Computed values

Ni$_5$Ge (Cmmm) was studied in optPBE-vdW, where its electronic density of states near the Fermi level (within about 0.2 eV) equals 1.260 states/eV per atom, its DOS spin polarization near E$_F$ equals -21.67 % and its largest atomic spin magnetic moment equals 0.137 μB. the AlSb/In$_{0.875}$Ga$_{0.125}$As$_{0.75}$Sb$_{0.25}$ heterojunction, coherently strained to (110)-oriented GaSb was studied in HSE06 with spin–orbit coupling, where its conduction band offset (In$_{0.875}$Ga$_{0.125}$As$_{0.75}$Sb$_{0.25}$ relative to AlSb) equals -1.280 eV, its valence band offset (AlSb relative to In$_{0.875}$Ga$_{0.125}$As$_{0.75}$Sb$_{0.25}$) equals -0.042 eV, its calculated band gap E$_g$ of AlSb equals 1.433 eV and its calculated band gap E$_g$ of In$_{0.875}$Ga$_{0.125}$As$_{0.75}$Sb$_{0.25}$ equals 0.112 eV. Within r2SCAN, Ni7GaAs2 (I4/mmm) is found to have a lightness (L*) of 83, a CIELAB a* (+ red, − green) of -2, a b* (CIELAB color) of 11 and a CIELAB chroma C* of 11. Within HSE06, ZrSb$_4$O$_{12}$ (I4/mmm) is found to have a calculated band gap of 3.00 eV. Cd substituting for Sb in a sheet of ScSbSe3 (1 in 4) was studied in HSE06 (remark: doubtful), where its work function equals 6.37 eV. Within vdW-DF-cx, ZrTe$_2$ (P$\bar{3}$m1) is found to have a mean atomic volume of 28.9 A^3/atom. Within r2SCAN, Sc$_2$SiS (R$\bar{3}$m) (evaluated at temperature T = 600 K) (remark: metallic, and in good metals electrons carry most of the heat; the lattice part leaves out scattering by electrons, so may be too high) is found to have a phononic part of the thermal conductivity of 7.0 W m⁻¹ K⁻¹, an isotopically pure lattice thermal conductivity of 7.1 W m⁻¹ K⁻¹, a lattice thermal conductivity of a polycrystal with 100 nm grains of 6.1 W m⁻¹ K⁻¹, a lattice contribution to the thermal diffusivity of 3.4 mm²/s, a volumetric specific heat at constant volume of 2.10 MJ/(m³ K) and a heat-capacity-weighted anharmonic phonon linewidth as a percentage of frequency of 1.7. Within PBEsol, CrCoB (Pnma) is found to have a magnetic moment per atom of 0.00 Bohr magnetons per atom. Within r2SCAN with spin–orbit coupling, negative charge carriers (e⁻) in Ca$_2$HfSnO$_6$ (P2$_1$/c) is found to have a peak τ-scaled power factor σS²/τ at 300 K under the constraint abs(S) ≥ 100 μV K⁻¹ of 10 ×10¹⁰ W/(m K² s). rock-salt CaTe (Fm-3m) was studied in MS2, where its mean atomic volume equals 32.4 A^3/atom. Measurements on it find a volume of 31.93 Å³/atom (diffraction). Within HSE06, AgIn(SO$_4$)$_2$ (R$\bar{3}$) is found to have a calculated band gap of 4.91 eV. MgIr$_3$ (I4/mmm) was studied in r2SCAN+SOC, where its electronic density of states near the Fermi level (within about 0.4 eV) equals 0.655 states/eV per atom. Within r2SCAN+rVV10, Ba$_2$IrN (I$\bar{4}$2d) is found to have an E$_f$ of -0.58 eV atom⁻¹. Mg$_3$V$_2$O$_8$ (Cmce) was studied in r2SCAN0, of the electrons alone, at long wavelengths, where its n$_{max}$ − n$_{min}$ equals 0.009 and its refraction index equals 1.817. Within vdW-DF-cx, HfAlC$_2$ (P4/mmm) (-1.2% uniaxial deformation along [001]) is found to have an electronic density of states near the Fermi level (within about 0.2 eV) of 0.594 states/eV per atom, an average v$_F$ of 4.441 10⁵ m/s, an energy difference ΔE with respect to the unstrained lattice of 1.666 meV/atom and a uniaxial stress (tension positive) of -3.970 GPa. ZnBeS2 (P-4m2) was studied in r2SCAN, where its ordinary refractive index equals 2.274 and its index of refraction for c-polarized light equals 2.299. Within r2SCAN, Zr2Ni3CuIn2 (P3m1) is found to have a minimum nickel–copper bond distance d$_{min}$ of 2.50 Å, a minimum nickel–indium bond distance d$_{min}$ of 2.57 Å, a Ni–Ni nearest-neighbor distance of 2.57 Å and a minimum zirconium–nickel bond distance d$_{min}$ of 2.66 Å. Within PBEsol, GeSi4C5 (P3m1) is found to have a conduction-band effective mass of 0.36 m_e. Within r2SCAN, calcite-type AlBO$_3$ (R$\bar{3}$c) is found to have a number of electrons in occupied 3p states per Al atom of 0.7, a mean energy of the filled aluminum 3p states measured from the valence band edge of -4.59 eV, a number of electrons in occupied 2p states per B atom of 1.0, a mean energy of the filled boron 2p states measured from the valence band edge of -5.04 eV, a number of electrons in occupied 2p states per O atom of 5.0 and a mean energy of the filled oxygen 2p states measured from the valence band edge of -3.31 eV. Within HSE06, FeIF$_3$ (P2$_1$/c) is found to have a calculated smallest direct gap of 2.10 eV and a calculated energy gap including spin-orbit interaction of 1.93 eV. Within r2SCAN, CrNi$_6$Cu (P4/mmm) is found to have a chromium site moment of -2.38 μB. Within PBEsol, Ti$_3$Nb$_2$C$_4$ (C2/m) (ε$_{biax}$ = -3.6% in the (010) plane) is found to have a calculated band gap of 0.00 eV. Within r2SCAN, Fe2Rh5Cu (I4/mmm) is found to have a minimum iron–rhodium bond distance d$_{min}$ of 2.65 Å, a minimum rhodium–copper bond distance d$_{min}$ of 2.65 Å and a Rh–Rh nearest-neighbor distance of 2.65 Å. Within r2SCAN, LaCuAl$_{11}$ (C2/m) is found to have an unscreened free-carrier plasma energy ħω_p of 6.51 eV, a lowest of the three principal unscreened plasma energies of 5.70 eV, a lowest plasmon energy of 14.76 eV, a Q$_{LSP}$ (−ε′/ε″) at 633 nm of 1.1, an opaque-surface solar absorptance α$_{sol}$ of 18 % and a T$_{vis}$ of a 10 nm film of 12 %.